Fe3Pt (P2/m, monoclinic), lattice fixed to that of Fe3Ni; GGA-PBEsol; magnetic moment: 1.86 μB per atom; vs expt.: unstrained Fe0.75Pt0.25 (Pm-3m): saturation moment per atom = 2.15 μB
Cs2ReBr5F (I4mm, tetragonal); r²SCAN+rVV10; ΔE to next VB (same spin): 0.07 eV
KPbCuBr5 (C2/c); r²SCAN+U+rVV10; magnetic moment: 0.00 μB per atom
CdGeN2 (Pna21), Fe on Ge's site; r²SCAN with HSE06 band edges (remark: further charges may be stable); ZPL of the conduction-band-to-defect transition (initial charge state +2): 1.42 eV; reorganization energy for electron capture by the q = +2 defect: 0.27 eV; average vibrational quantum for electron capture by a centre of charge +2: 75 meV; lower limit on the Huang–Rhys factor for electron capture by a center of charge +2: 3.7; classical CC-diagram barrier to nonradiative electron trapping by a defect of charge +2: 1.19 eV; free-to-bound emission peak (radiative electron capture, initial q = +2): 1.14 eV